compound & symmetry & case & method & remark & result & measured \\
\hline
cubic BaNbO$_3$ & - & (111) biaxial strain, ε = +1% & PET-MAD-S 1.6 (machine-learned potential) & - & volume 14.0 Å³ per atom & unstrained BaNbO3 (Pm-3m): volume 13.18 Å³/atom (diffraction) \\
CaVOS$_2$ & C2/m & - & DFT (r2SCAN) & - & mean on site force constant (Ca) 96 N/m; mean on site force constant (V) 165 N/m; mean on site force constant (O) 183 N/m; mean on site force constant (S) 111 N/m & - \\
W$_3$VS$_7$Te & P3m1 & - & PBEsol+DMFT & - & largest lasting moment of a d shell in the paramagnet 0.673 μB; largest instantaneous moment of a d shell 1.924 μB & - \\
RbC$_4$N$_5$ & P2$_1$/c & O at the N position (O$_\text{N}$), crystallographic site 4e, x/a = 0.43, y/b = 0.22, z/c = 0.77 & r2SCAN with HSE06 band edges & - & unpaired electrons (charge +1) 0.00; unpaired electrons (charge 0) 1; unpaired electrons (charge -1) 0.00 & - \\
SrCuAs & I41md & neutral Cu vacancy, 54-atom cell, from the pure elements & DFT-PBEsol & - & formation energy 0.27 eV & - \\
ZrSn2S2Se4 & P3m1 & +1.2% uniaxial strain along [0001] & rVV10 & - & lowest optical phonon at the zone centre (negative if imaginary) 18.35 cm⁻¹ & - \\
CaScIn & P6$_3$/mmc & - & DFT (r2SCAN) & - & absorption of a small sphere in water (400 to 700 nm) 23 μm²/μm³; absorption of a small sphere in water (700 to 1350 nm) 4.3 μm²/μm³ & - \\
CdZr2N & R-3m & on the lattice of MgZr2N & DFT (r2SCAN) & - & computed band gap 0.00 eV & - \\
La$_6$YIn$_2$ & C2/m & - & DFT (r2SCAN) & - & shear modulus 18.7 GPa; Young's modulus 47.4 GPa; Poisson ratio 0.27; density 6.43 g/cm³; hydrostatic bulk modulus 34.0 GPa; universal anisotropy index 0.67 & - \\
ScZr4TiSi4 & P4/m & - & DFT (r2SCAN) & - & elastic constant (C11) 259 GPa; elastic constant (C12) 63.3 GPa; elastic constant (C13) 83.0 GPa; elastic constant (C33) 210 GPa; elastic constant (C44) 116 GPa; elastic constant (C66) 82.5 GPa & - \\
Y$_3$Au$_2$Zn$_2$Si$_4$ & Immm & - & DFT (r2SCAN) & - & reflectance (450 nm) 46 %; reflectance (550 nm) 47 %; reflectance (633 nm) 49 %; reflectance (650 nm) 49 % & - \\
Ba$_3$CaPdO$_6$ & R$\bar{3}$c & - & DFT (r2SCAN) & - & formation energy -2.45 eV per atom & - \\
CsTiI$_3$ & P6$_3$/mmc & (10$\bar{1}$0) biaxial strain, ε = +2% & DFT-PBEsol & - & volume 37.5 Å³ per atom & - \\
PtCu$_4$Zn$_4$ & I4/mmm & - & DFT (r2SCAN) & - & shear modulus 41.8 GPa; Young's modulus 115 GPa; Poisson ratio 0.37; density 10.2 g/cm³; hydrostatic bulk modulus 148 GPa; universal anisotropy index 3.0 & - \\
LiNbO3-type magnesium metastannate & - & Nd at the Mg position (Nd$_\text{Mg}$) & r2SCAN with HSE06 band edges & 4f levels left out & transition level above valence band (+1/0) 4.10 eV; transition level below conduction band (+1/0) 0.04 eV & - \\
Zr$_5$Zn$_3$ & Cmmm & - & DFT (r2SCAN) & - & electrons per atom (filled shells, Zr 4d) 3.4; band centre from the Fermi level (filled shells, Zr 4d) -1.42 eV; electrons per atom (filled shells, Zn 3d) 9.9; band centre from the Fermi level (filled shells, Zn 3d) -7.08 eV & - \\
C$_{16}$H$_{14}$K$_2$N$_6$O$_5$ & C2 & - & r2SCAN+rVV10 shifted to the HSE06 gap & - & refractive index at long wavelengths 1.74; electronic permittivity 3.04; refractive index at 589 nm 1.79; birefringence at long wavelengths 0.148; birefringence at 589 nm 0.165; Abbe number 21 & - \\
LiPdInF$_6$ & P4$_2$nm & - & r2SCAN shifted to the HSE06 gap & - & onset of direct absorption at 1 per μm 4.23 eV; computed onset above band gap 0.04 eV; onset of direct absorption at 10 per μm 4.35 eV; direct absorption at 589 nm 0.00 per μm; efficiency of an ideal solar cell 0.5 μm thick by direct absorption 0.0 % & - \\
Ca$_3$Mg$_2$In$_3$ & Immm & - & DFT (r2SCAN) & - & colour CIELAB (L*) 84; colour CIELAB (a*) -2; colour CIELAB (b*) 3; colour CIELAB (C*) 3 & - \\
CsAu$_3$S$_2$ & P$\bar{3}$m1 & - & r2SCAN+rVV10 & - & bulk over shear modulus 2.43; longitudinal sound speed 1.90 km/s; transverse sound speed 0.98 km/s; mean sound speed 1.10 km/s; Debye temperature 108 K; minimum lattice thermal conductivity 0.23 W/(m K) & - \\
Zr2NiAl3 & R-3m & - & DFT (r2SCAN) & - & interband ε2 (0.5 eV) 91; interband ε2 (0.75 eV) 57; interband ε2 (1 eV) 42; interband ε2 (1.25 eV) 31; interband ε2 (1.5 eV) 28; interband ε2 (2 eV) 17 & - \\
InVF$_3$ & C2/m & - & r2SCAN+U+rVV10 & - & elastic constant (C46) 1.5 GPa & - \\
wurtz-kesterite Ag$_2$ZnSiS$_4$ & - & at 6 GPa & hybrid DFT (HSE06) & - & computed smallest direct gap 3.323 eV; hole mass (harmonic mean over directions) 0.770 m_e & Ag2ZnSiS4 (monoclinic, Pc) at ambient pressure: band gap 3.28 eV (direct) \\
iron tetraboride (FeB$_4$) & P6$_3$/mmc & - & r2SCAN + spin-orbit coupling & - & magnetic anisotropy constant -2.06 MJ/m³; magnetic anisotropy energy -0.46 meV per magnetic atom; spin magnetisation 0.36 T & - \\